Computed values

DFT-HSE06 predicts that C5H11Cl2N3 [P21] has a calculated least direct gap of 5.72 eV and a calculated band gap with spin-orbit coupling of 5.70 eV.
DFT-r2SCAN predicts that Al1 As1 Se1 Zn1 [Pmm2, orthorhombic] has a net magnetic moment of 0.00 μB/atom.
AFQMC gives C1 N2 Na2 [C2/m, monoclinic] a cohesive energy of 4.425 eV/atom.
r2SCAN+rVV10 with HSE06 band edges predicts that a trigonal BaSb₂O₆(10-11)/cubic ZnS(110) heterostructure has a valence offset (film less substrate) of -2.50 eV and a conduction offset (film less substrate) of -1.03 eV.
DFT-r2SCAN gives O2 Pt1 Rb2 [I4/mmm, tetragonal] a largest spin moment within a sphere of 0.70 μB.
DFT-HSE06 predicts that interstitial H in B5 Lu3 O12 [Pmna, orthorhombic] has a transition level above valence band (+1/-1) of 5.08 eV and a transition level below conduction band (+1/-1) of 2.09 eV.
r2SCAN with spin–orbit coupling gives electrons in MgCd2ZnO4 [Imma] (remark: The undoped crystal's own electrons and holes change the coefficient by 10 μV/K or more up to 10¹⁸ per cm³ at 900 K, and the second set's often at heavier doping and lower temperature too. Those values hang on the gap, and on giving electrons and holes the same relaxation time. r2SCAN usually makes a gap too narrow. HSE06 gives these bands a gap of 1.92 eV) a Seebeck coefficient at 900 K (doping 1e+18 per cm³) of -420 μV/K, a Seebeck coefficient at 900 K (doping 1e+19 per cm³) of -244 μV/K and a Seebeck coefficient at 900 K (doping 1e+20 per cm³) of -90 μV/K.
r2SCAN+rVV10 with HSE06 band edges gives a tetragonal ZnSiAs₂(100)/tetragonal K₂HgO₂(001) heterostructure a valence offset (film less substrate) of -0.563 eV and a conduction offset (film less substrate) of -2.16 eV.
DFT-HSE06 predicts that Cl on O's site in amorphous Ga2O3 (mean over sites, Fermi level at the valence band's top, against Cl2 molecules and O2 molecules) (remark: this method failed its lab check; a learned potential made the glass; the carrier often lies away from the defect) has a formation energy (charge -1) of 7.23 eV.
r2SCAN+rVV10 predicts that K2S [Fm-3m] (at 300 K) has a frequency below which heat is carried (50%) of 54 cm-1 and a frequency below which heat is carried (90%) of 124 cm-1.
r2SCAN with HSE06 band edges predicts that Ti₃Pt/AlGaSb₂(001) (remark: this method failed its lab check) has an electron barrier of 0.60 eV and a hole barrier of 0.25 eV.
DFT-r2SCAN gives Ba1 Nb4 O12 Sr3 [P4/mmm, tetragonal] a shear modulus of 90.2 GPa, a Young's modulus of 232 GPa, a Poisson ratio of 0.29, a density of 6.01 g/cm³, a hydrostatic bulk modulus of 182 GPa and a universal anisotropy index of 0.35.
DFT-r2SCAN predicts that Li2 O3 Ru1 [C2/m, monoclinic] has a shear modulus of 81 GPa and a Young's modulus of 202 GPa.
DFT-r2SCAN predicts that C_Si substitutional impurity at the NiSi(010)∥Si(001) interface (1.69×10¹⁴/cm²) (remark: another sort of site lies lower; an idealized interface; this method failed its lab check) has a segregation energy (from the interior of Si) of -0.84 eV, a segregation energy (from the interior of NiSi) of -2.59 eV, a partition energy (inside NiSi less inside Si) of 1.76 eV and a shift of the electron barrier (doped less clean) of 0.01 eV.
r2SCAN+rVV10 with HSE06 band edges predicts that K on the Ba site in rock salt BaTe (under the most favorable growth conditions for the defect) (remark: further charges may be stable) has a formation energy with Fermi level in mid gap of 0.00 eV.
DFT-r2SCAN predicts that FeCo5Ge3 [P63/mcm] has a bulk modulus of 189 GPa.
DFT-r2SCAN predicts that Mo13Mn3 [Amm2] has a formation energy of 0.07 eV/atom.
r2SCAN+rVV10 predicts that Ba1 Hf1 Se3 [P-1, triclinic] has a volume of 28.3 Å³/atom.
DFT-r2SCAN gives As4 Ir3 Sr2 [Fmmm, orthorhombic] a nearest neighbours (Ir–As) of 2.45 Å and a nearest neighbours (Sr–As) of 3.32 Å.
DFT-r2SCAN gives wurtzite LiCl a shear modulus of 9 GPa and a Young's modulus of 25 GPa. In the lab, LiCl (NaCl structure, Fm-3m) shows a Young's modulus of 47.97 GPa (polycrystal, 298 K, Voigt-Reuss-Hill average of single-crystal constants, from single-crystal elastic constants). In the lab, LiCl (rock salt, Fm-3m) shows a shear modulus of 20.04 GPa (300 K, Hill average of single-crystal constants, ultrasonic pulse).
DFT-HSE06 gives Mn2FeGa [P4/mmm] (remark: doubtful: it relaxed to a cell whose proportions differ from the given one's by over 8%) a net magnetic moment of 2.75 μB/atom. Experiment gives Mn2FeGa (tetragonal Heusler (D0_22-type), I4/mmm) a saturation moment per atom of 0.1775 μB (5 K, magnetometry).
r2SCAN+rVV10 predicts that As2 Ce1 Cs2 O6 [C2/m, monoclinic] has an electrons per atom (filled shells, As 4s) of 1.2, a band centre from the valence band top (filled shells, As 4s) of -7.08 eV, an electrons per atom (filled shells, As 4p) of 1.8, a band centre from the valence band top (filled shells, As 4p) of -3.67 eV, an electrons per atom (filled shells, O 2p) of 4.9 and a band centre from the valence band top (filled shells, O 2p) of -2.65 eV.
SevenNet-0 (machine-learned potential) predicts that Hf1 La1 O1 Y2 [P4/mmm, tetragonal] (remark: doubtful: it relaxed to a cell whose proportions differ from the given one's by over 8%) has a formation energy of -1.03 eV/atom.
DFT-r2SCAN gives Al2 Mo1 O10 Se2 [Pnma, orthorhombic] an electron density of states mass of 14 m_e, an effective density of conduction states at 300 K of 1.3e+21 per cm³, a distance to the next conduction band of 0.00 eV, a hole mass of 3.9 m_e, a hole density of states mass of 3.8 m_e and an effective density of valence states at 300 K of 1.9e+20 per cm³.
DFT-r2SCAN gives Li4Zn2F9 [P-3c1] a net magnetic moment of 0.07 μB/atom.
DFT-r2SCAN predicts that Bi1 Ca1 I1 O2 [Cmcm, orthorhombic] has a volume of 21.7 Å³/atom.
DFT-HSE06 gives a (001) slab of Ca1 Ru4 Sn6 [I-42m, tetragonal] (film thickness 9.8 Å) a density of states within about 0.2 eV of the Fermi level of 0.441 states/eV per atom.
r2SCAN+SOC predicts that a (100) slab of Pt2 Sr1 Zn4 [P4₂/mnm, tetragonal] (film thickness 11.5 Å) has a density of states within about 0.2 eV of the Fermi level of 0.323 states/eV per atom.
DFT-r2SCAN gives O4 Pd2 Pr1 [I4₁/a, tetragonal] a resistivity times mean free path along worst axis of 178 ×10⁻¹⁶ Ω m² and a spin polarisation of current of 10 %.
r2SCAN with spin–orbit coupling predicts that holes in Sr2BiSbO6 [C2/m] has a Seebeck coefficient at 600 K (doping 1e+18 per cm³) of 692 μV/K, a Seebeck coefficient at 600 K (doping 1e+19 per cm³) of 494 μV/K, a Seebeck coefficient at 600 K (doping 1e+20 per cm³) of 297 μV/K and a Seebeck coefficient at 600 K (doping 1e+21 per cm³) of 111 μV/K.
DFT-r2SCAN gives Ge2 O7 Sc1 Y1 [C2, monoclinic] an elastic constant (C46) of 29.2 GPa.
DFT-HSE06 gives Al1 Cu2 Fe1 O4 [P-3m1, trigonal] a sizes of the largest moments within atomic spheres (Fe) of 4.01 μB and a sizes of the largest moments within atomic spheres (O) of 0.28 μB.